DFT results

| crystal | space group | system | observed | theory | remark | result |
|---|---|---|---|---|---|---|
| I-42d AgGaSe2(110) on I-42d MgGeAs2(110) | - | - | - | r2SCAN+rVV10 with dielectric-dependent hybrid r2SCAN band edges | not checked against measurements | valence-band offset (AgGaSe₂ minus MgGeAs₂) -0.40 eV; conduction-band offset (AgGaSe₂ minus MgGeAs₂) -0.48 eV |
| InPd₂Sc₂ | P4/mbm | - | - | DFT (r2SCAN) | - | n(In 5p) per atom summed over filled states 2.5; mean energy of the filled indium 5p states measured from the Fermi level -2.49 eV |
| C₁₁H₁₂ClFN₂O₂ | P1̄ | - | - | r2SCAN+rVV10 | - | electron effective mass mn* (density of states) 7.3 m_0; conduction band effective density of states Nc at 300 K 5e+20 per cm³; energy separation to the next conduction band 0.01 eV; effective mass of a hole (m*h) 7.2 m_0; mh* (DOS) 9.6 m_0; effective density of states in the valence band at 300 K 7.5e+20 per cm³ |
| B1 gallium nitride | - | hole carriers | - | HSE06 + SOC | - | (PF/τ)_max (300 K) 95 ×10¹⁰ W/(m K² s); (PF/τ)_max (600 K) 230 ×10¹⁰ W/(m K² s); (PF/τ)_max (900 K) 320 ×10¹⁰ W/(m K² s) |
| SrLiC₃O₃N₃ | C2/c | evaluated at temperature T = 600 K | - | DFT (r2SCAN) | - | frequency at 50% cumulative lattice thermal conductivity 64 cm-1; frequency at 90% cumulative lattice thermal conductivity 196 cm-1 |
| Er4OsBr4 | C2/c | - | - | r2SCAN+rVV10 | 4f levels left out | calculated lowest direct bandgap 0.95 eV; calculated band gap with SOC 0.77 eV; calculated lowest direct bandgap including spin-orbit interaction 0.81 eV |
| MgGe₂VO₆ | P2₁/c | - | - | hybrid DFT (HSE06) | - | calculated band-gap energy 1.4 eV |
| Sn₂MgPbCl₈ | P2/m | - | - | r2SCAN+rVV10 | - | E above hull 77 meV atom⁻¹; cohesive energy per atom 3.32 eV per atom; crystal density 3.71 g/cm3; formation energy with SOC -1.424 eV per atom |
| samarium fluoride | Pnma | evaluated at temperature T = 300 K | - | DFT (r2SCAN) | - | phonon frequency below which 50% of the heat is carried for a grain size of 100 nm 80 cm-1; phonon frequency below which 90% of the heat is carried for a grain size of 100 nm 203 cm-1 |
| KMnF4·H2O | C2/c | (11-1) surface, ending in H over K, from the bulk band edges | - | r2SCAN+U | - | E_vac − E_CBM 4.0 eV |
| Co2NiAl | Fm-3m | - | - | SCAN | doubtful | mean atomic volume 11 Å3/atom |
| ordered Mg₀.₄Zn₀.₆S₀.₆Se₀.₄ | R3m | - | - | DFT (PBEsol) | - | lowest ω_opt(Γ) (< 0 if imaginary) 32.52 cm-1; average lattice thermal conductivity at 300 K 8.328 W/(m K); phonon thermal conductivity perpendicular to the c-axis at 300 K 9.913 W/(m K); direction-averaged lattice contribution to the thermal conductivity at 300 K with every element isotopically pure 8.657 W/(m K) |
| ReDyCaH₆ | F4̄3m | - | - | DFT (r2SCAN) | 4f levels left out | E above hull 0.0 meV atom⁻¹; crystal density 7.17 g/cm3; formation energy with SOC -0.635 eV per atom |
| CdSiN₂ | I4̄2d | - | - | DFT (PBEsol) | - | lowest ω_opt(Γ) (< 0 if imaginary) 124.5 cm-1 |
| HfNp₃Rb₂O₁₂ | R3̄m | - | - | r2SCAN+U | - | E above hull 41 meV atom⁻¹; crystal density 6.40 g/cm3 |
| Cd₈Si₈Sb₁₅Te | C2 | - | - | DFT (PBEsol) | - | mean atomic volume 30 Å3/atom |
| FeCs₄O₃ | P1̄ | evaluated at temperature T = 300 K | - | r2SCAN+U+rVV10 | - | single-grain lattice thermal conductivity κl (a axis, 100 nm grain) 0.59 W/(m K); phonon thermal conductivity in the b direction inside one 100 nm grain 0.58 W/(m K); lattice contribution to the thermal conductivity along c within one grain of size 100 nm 0.50 W/(m K) |
| Mg₂AlO₅B | Pbam | - | - | r2SCAN shifted to the HSE06 gap | - | zero-frequency electronic refractive index 1.67; ε_inf 2.79; refractive index at 589 nm 1.68; long-wavelength Δn 0.029; birefringence at 589 nm 0.030; νd 80 |
| IrNi₅ | C2/m | - | - | DFT (r2SCAN) | - | second-order elastic constant C46 4.1 GPa |
| SrZn5 | P6/mmm | - | SrZn5 (Pnma): volume = 19.59 Å³/atom (diffraction) | PET-OMAD-S (machine-learned potential) | - | mean atomic volume 19 Å3/atom |
| aragonite-type europium(II) carbonate | - | - | - | DFT (r2SCAN) | - | E above hull 0.0 meV atom⁻¹; cohesive energy per atom 6.06 eV per atom; crystal density 5.49 g/cm3 |
| MgSr₂Sb₂ | Cmc2₁ | Ho incorporated on the Sr sublattice (Ho_Sr), at (0, 0.03, 0), Wyckoff 4a | - | hybrid DFT (HSE06) | 4f levels left out | charge-state transition level (+1/0) referenced to the VBM 1.34 eV; charge-state transition level (+1/0) under the CBM 0.02 eV |
| Lu2Sn2O7 | Fd-3m | neutral Sn vacancy, Sn-rich | - | DFT (r2SCAN) | - | formation energy E_f 10.3 eV |
| HgBa₂F₆ | P2₁/c | - | - | DFT (r2SCAN) | - | ΔEf -3.3 eV per atom |
| Sr₃BO₃P | P6₃/mmc | O vacancy (V_O) | - | DD-RSH-CAM | - | charge-state transition level (+2/+1) referenced to the VBM 1.06 eV; charge-state transition level (+2/+1) under the CBM 2.51 eV; charge-state transition level (+1/0) referenced to the VBM 1.57 eV; charge-state transition level (+1/0) under the CBM 2.00 eV |
| Ni₂LiSi | Fm3̄m | - | - | hybrid DFT (HSE06) | - | calculated band-gap energy 0.0 eV |
| CdZnTe2 | P3m1 | electrons | - | r2SCAN + SOC | - | thermopower S with 1e+18 carriers/cm³ at 600 K -306 μV K⁻¹; thermopower S with 1e+19 carriers/cm³ at 600 K -134 μV K⁻¹; thermopower S with 1e+20 carriers/cm³ at 600 K -49 μV K⁻¹ |
| ordered TiGe₀.₂₅Si₀.₇₅ | P2₁/m | - | - | DFT (r2SCAN) | - | rms displacement u_rms of Ti along [100] at T = 298 K 0.062 Å; rms displacement u_rms of Ti along [010] at T = 298 K 0.065 Å; root-mean-square displacement of titanium along the c axis at 298 K 0.063 Å; rms displacement u_rms of Ge along [100] at T = 298 K 0.063 Å; rms displacement u_rms of Ge along [010] at T = 298 K 0.060 Å; root-mean-square displacement of germanium along the c axis at 298 K 0.066 Å |
| ZnAgZr₄ | P4/mmm | - | - | DFT (r2SCAN) | - | absorption cross section per unit volume of a small sphere in water from 400 to 700 nm 13 μm²/μm³; absorption cross section per unit volume of a small sphere in water from 700 to 1350 nm 4.1 μm²/μm³ |
| CoZn | P4/mmm | - | - | DFT (r2SCAN) | - | net magnetization 0.7 μ_B/atom |
| Pt₄Ni₃Ti | I4/mmm | - | - | DFT (r2SCAN) | - | first-neighbor distance r(Ni–Pt) 2.62 Å; first-neighbor distance r(Ti–Pt) 2.66 Å |
| Co13Fe3 | Amm2 | - | - | DFT (PBEsol) | - | crystal density 9.168 g/cm3; average nearest-neighbor distance 2.442 Å; unit-cell parameter a 6.980 Å; lattice parameter b 6.949 Å; lattice parameter c 6.972 Å; mean Co-site bond distance (CN = 12) 2.461 Å |